ilmenite-type TiSnO₃ (space group No. 148), Sb(Sn), Δμ at the growth limit of lowest defect ΔH_f; r²SCAN+rVV10 with HSE06 band edges (remark: further charges may be stable); formation energy for E_F in the middle of the band gap: 1.04 eV
EuAg2SiSe4 (space group I222); r²SCAN+U; ⟨μ_spin(Eu)⟩ including induced moments: 6.99 μ_B
tetragonal HgCdTe₂ (001) [zincblende (100)]/orthorhombic SrSi₆N₈ (100) interface; r²SCAN+rVV10; W_sep: 0.643 J m⁻²; minimum interfacial distance: 2.05 Å; interfacial dipole energy: -0.987 eV
Zr3ScCo8Al4 (space group Pm-3m); hybrid DFT (HSE06) (remark: doubtful: the reference from which the result counts may be unsound); mixing energy relative to ZrCo₂Al and ScCo₂Al in the Pm3̄m structure: -46.50 meV per atom
BaMgSb (space group I4/mmm); DFT (r2SCAN); ΔH_f: -0.88 eV per atom
CaLu₂O₄ (calcium lutetium oxide) (space group No. 62), holes; r²SCAN + spin-orbit coupling; peak thermoelectric power factor per relaxation time at 300 K: 5.9 ×10¹⁰ W/(m K² s); peak thermoelectric power factor per relaxation time at 600 K: 11 ×10¹⁰ W/(m K² s); peak thermoelectric power factor per relaxation time at 900 K: 15 ×10¹⁰ W/(m K² s)
clinopyroxene ZnSiO₃, spin-unpolarized; r²SCAN+U; atomic volume: 11.1 A^3/atom [experiment: ZnSiO3 (C2/c): volume 11.05 Å³/atom (diffraction)]
Ba₄FeTi₂O₁₀ (barium iron titanium oxide) (space group No. 64); r²SCAN+U; Ba-projected mean phonon frequency: 101 cm^-1; Fe-projected mean phonon frequency: 339 cm^-1; Ti-projected mean phonon frequency: 330 cm^-1; O-projected mean phonon frequency: 386 cm^-1
SrAgBi intermetallic (space group No. 62); r²SCAN+rVV10; total DOS at the Fermi energy calculated with SOC: 0.05 per eV per atom
La₆CoRh intermetallic (space group No. 148); DFT (r2SCAN); interband imaginary permittivity ε″ at 0.5 eV: 64; interband imaginary permittivity ε″ at 0.75 eV: 48; interband imaginary permittivity ε″ at 1 eV: 43; interband imaginary permittivity ε″ at 1.25 eV: 34; interband imaginary permittivity ε″ at 1.5 eV: 27; interband imaginary permittivity ε″ at 2 eV: 19
Si₀.₇₂Ta₀.₁₄Y₀.₁₄OxNy glass (N/(N+O) = 0.22); hybrid DFT (HSE06) (remark: a learned potential made the glass); calculated bandgap with tail states: 3.832 eV
Mo₄Rh₅Zn intermetallic (space group No. 123); hybrid DFT (HSE06); calculated VBM–CBM gap: 0.00 eV
hexagonal YCuO₂ (112̄0)/trigonal HfS₂ (0001) heterointerface; r²SCAN+rVV10 with HSE06 band edges; valence band discontinuity ΔE_v (positive if higher in the film): 0.72 eV; conduction band discontinuity ΔE_c (positive if higher in the film): 2.80 eV
gamma-MnP₄, 300 K; DFT (r2SCAN); lattice contribution to the thermal conductivity parallel to a: 50 W/mK; κ_L,b: 42 W/mK; κ_L,c: 39 W/mK
Co₂PdNb₄Se₁₂ (cobalt palladium niobium selenide) (space group No. 12), holes; r²SCAN + spin-orbit coupling (remark: The undoped crystal's own electrons and holes change the coefficient by 10 μV/K or more up to 10²⁰ per cm³ at 300 K, up to 10²¹ at 600 K and up to 10²¹ at 900 K, and the second set's often at heavier doping and lower temperature too. Those values, of which some even have their sign reversed, hang on the overlap, and on giving electrons and holes the same relaxation time. r2SCAN can close a real gap); thermoelectric power (TEP) at 600 K with doping of 1e+20 per cubic centimetre: -12 μV/K; thermoelectric power (TEP) at 600 K with doping of 1e+21 per cubic centimetre: 33 μV/K
TlI₃ (thallium iodide) (space group No. 165), gap: HSE06, wavelength: 589, thickness: 500; r²SCAN with independent particles and HSE06's gap, where absorption reaches 1 per μm (remark: by direct transitions alone, 0.09 eV above the indirect gap); photon energy at α = 1 × 10⁴ cm⁻¹: 2.06 eV
Co₂WSi₂ (cobalt tungsten silicide) (space group No. 139), (100) face, 3.5 Å thick film; DFT (PBEsol); surface energy: 2.51 J m⁻²
Ni6ZnAl8 (space group R-3); DFT (r2SCAN); orbital-resolved DOS at E_F for Ni 3d (eV⁻¹ per Ni atom): 0.26; orbital-resolved DOS at E_F for Zn 3d (eV⁻¹ per Zn atom): 0.016; orbital-resolved DOS at E_F for Al 3p (eV⁻¹ per Al atom): 0.20
Cs₂Mg₃F₈ (cesium magnesium fluoride) (space group No. 12); DFT (r2SCAN); 5p-projected electron count per Cs site in the occupied bands: 5.9; cesium 5p band centre (filled states only, valence band top at zero): -4.65 eV; 2p-projected electron count per F site in the occupied bands: 5.8; fluorine 2p band centre (filled states only, valence band top at zero): -1.23 eV
V₅Ga intermetallic (space group No. 65); PET-OMat-S (machine-learned potential); B_0: 165 GPa
Ba₂Zn intermetallic (space group No. 139), (101) face, outermost layer a half-occupied layer of Zn, subsurface Ba; r²SCAN+rVV10; outward displacement of the outermost Zn atoms relative to the slab centre: -0.63 Å
LaOS (space group Cmce); DD-r²SCANH with spin-orbit coupling; DD-r2SCANH minimum direct gap minus fundamental gap: 0.58 eV
MgNb8C6As4 (space group P2/m); DFT (r2SCAN); ρ: 6.85 g cm⁻³; energy relative to the most stable decomposition products: 117 meV per atom; cohesive energy (E_coh): 6.38 eV per atom; density of states at the Fermi level: 0.50 per eV per atom
C14 Laves phase ScTc₂, (101̄0) face, 4.5 Å thick film; WC; work function φ: 3.76 eV
InₓAl₁₋ₓSb (x = 0.75)/InₓGa₁₋ₓSb (x = 0.75) interface on a (001) In₀.₇₅Ga₀.₂₅Sb substrate; HSE06 + spin-orbit coupling; conduction band discontinuity ΔE_c (positive if higher in the second layer): -0.354 eV; valence band discontinuity ΔE_v (positive if higher in the first layer): -0.102 eV; calculated energy gap of the first layer: 0.533 eV; calculated energy gap of the second layer: 0.077 eV
Dy₃CuGeS₇ (space group No. 173); DFT (r2SCAN); stiffness matrix element C11: 134 GPa; stiffness matrix element C12: 43.0 GPa; stiffness matrix element C13: 56.3 GPa; stiffness matrix element C33: 66.2 GPa; stiffness matrix element C44: 41.1 GPa
Pr₃RuO₇ (praseodymium ruthenium oxide) (space group No. 38); DFT (r2SCAN) (remark: without LO-TO splitting); highest optical phonon frequency at Γ: 719 cm^-1
KBaNbS₄ (potassium barium niobium sulfide) (space group No. 62); r²SCAN+rVV10; ⟨q_Bader⟩(K): 0.85 e; ⟨q_Bader⟩(Ba): 1.53 e; ⟨q_Bader⟩(Nb): 1.91 e; ⟨q_Bader⟩(S): -1.07 e
Y₂Rh₃ZnGa₄ intermetallic (space group No. 115); DFT (r2SCAN); ⟨q_Bader⟩(Y): 1.77 e; ⟨q_Bader⟩(Rh): -1.24 e; ⟨q_Bader⟩(Zn): 0.03 e; ⟨q_Bader⟩(Ga): 0.04 e
α-Al (110)/triclinic Fe₃Al₂Si₃ (001) interface; r²SCAN+rVV10 (remark: this method failed a lab check: work of separation); W_sep: 3.04 J m⁻²
Eu(NO3)(OH)2 (space group P21); r²SCAN+rVV10; effective hole mass parallel to b: 23 mₑ; hole effective mass at 7° from the c axis: 39 mₑ
Y₂AlTe (yttrium aluminum telluride) (space group No. 63); r²SCAN+rVV10; shear modulus: 41 GPa; Young's modulus: 101 GPa